r2SCAN run on Mg2Ni21B6 (Fm-3m) finished: Ni 3d PDOS per atom integrated over occupied states = 8.8, Ni 3d-band center vs. EF (occupied states) = -2.07 eV, B 2p PDOS per atom integrated over occupied states = 2.8, B 2p-band center vs. EF (occupied states) = -4.77 eV
r2SCAN run on Ir3Zn2Si (Cmmm), (010) surface finished: surface energy = 1.93 J m⁻²
r2SCAN run on CaFe2S4 (I4/m) finished: min. optical phonon freq. at Γ (imag. as negative) = -87.60 1/cm
r2SCAN with spin–orbit coupling run on Fe3Ni2Pt4 (C2/m) finished: magnetocrystalline anisotropy energy per unit volume = 2.77 MJ/m³, magnetocrystalline anisotropy field μ₀H_A = 5.7 T, hardness parameter κ = 1.53, theoretical (BH)_max = 295 kJ/m³, μ₀M_spin = 1.22 T
SevenNet-l3i5 (machine-learned potential) run on Hf2S (P63/mmc), +2.4% uniaxial strain along [11-20] (remark: without LO-TO splitting) finished: highest phonon wavenumber at q = 0 (without LO–TO splitting) = 324 1/cm
r2SCAN run on ZnMoN2 (P63mc) (remark: may be too low, without LO-TO splitting) finished: max. phonon frequency = 870 1/cm
r2SCAN+rVV10 run on glassy AlLaHfON (21 at.% Al, 14.9 at.% La, 7.9 at.% Hf, 29.2 at.% O and 27 at.% N) (remark: a learned potential made the glass) finished: ρ = 5.740 g/cc, Young's modulus of elasticity = 117.719 GPa, average cation coordination number = 5.129, average bond length d_avg = 2.202 Å, energy of formation from the elements = -2.500 eV atom⁻¹
an optimally tuned hybrid with spin-orbit coupling run on monoclinic NaSbS2 (C2/c), on the r2SCAN structure finished: computed smallest direct gap = 1.77 eV; vs observed: NaSbS2 (alloy, Fm-3m): smallest direct gap = 2.0 eV (film, optical absorption)
r2SCAN+rVV10 with HSE06 band edges run on film of SrTa2O6(001) on CuInS2(110) finished: VBM of SrTa2O6 relative to CuInS2 = -3.30 eV, CBM of SrTa2O6 relative to CuInS2 = 0.317 eV
HSE06 with spin–orbit coupling run on Na5GaGe2 (P21/m), hole carriers finished: Seebeck coefficient S at T = 900 K and doping concentration 1e+18 cm⁻³ = -174 μV K⁻¹, Seebeck coefficient S at T = 900 K and doping concentration 1e+19 cm⁻³ = 23 μV K⁻¹, Seebeck coefficient S at T = 900 K and doping concentration 1e+20 cm⁻³ = 327 μV K⁻¹, Seebeck coefficient S at T = 900 K and doping concentration 1e+21 cm⁻³ = 165 μV K⁻¹
r2SCAN run on W3CrB3 (Cmcm) finished: ⟨q_Bader⟩(W) = 0.76 e, ⟨q_Bader⟩(Cr) = 0.53 e, ⟨q_Bader⟩(B) = -0.94 e
PET-OMat-S (machine-learned potential) run on TaZnBi (I4/mmm) finished: C44 = 38.11 GPa, Poisson's ratio (Voigt–Reuss–Hill average) = 0.303, aggregate compressional wave velocity VP = 3.197 km/s, S-wave velocity of the polycrystalline material = 1.699 km/s, θD from elastic constants = 204.1 K
r2SCAN+rVV10 run on YCdInCl6 (P-31c) finished: n-type DOS effective mass = 0.76 m₀, effective DOS Nc (T = 300 K) = 1.7e+19 cm^-3, energy separation to the next conduction band = 0.12 eV, valence-band hole effective mass = 1.3 m₀, hole DOS mass mdh = 2.3 m₀, valence band effective density of states Nv at room temperature = 8.9e+19 cm^-3
r2SCAN+rVV10 run on LaMgBi2 (P4/nmm) finished: net spin moment = 0.11 μB per atom
hybrid HSE06, quasi-harmonic to first order run on Cu2InBSe4 (I-42m) finished: average linear thermal expansion coefficient at room temperature (HSE06) = 9.9 10⁻⁶/K, HSE06 average coefficient of linear thermal expansion between 300 and 1000 K = 10.8 10⁻⁶/K, Grüneisen γ (300 K, HSE06) = 1.17, rate of pressure rise with temperature at constant volume (HSE06, 300 K) = 2.12 MPa/K, HSE06 axial thermal expansivity along a at room temperature = 6.7 10⁻⁶/K, thermal expansion coefficient along the b axis at room temperature (HSE06) = 6.7 10⁻⁶/K
r2SCAN+rVV10 run on Pm-3m YPt3(100) on P-42m AgIn5Se8(001) finished: d_min (film–substrate) = 2.41 Å, interface dipole barrier = -1.50 eV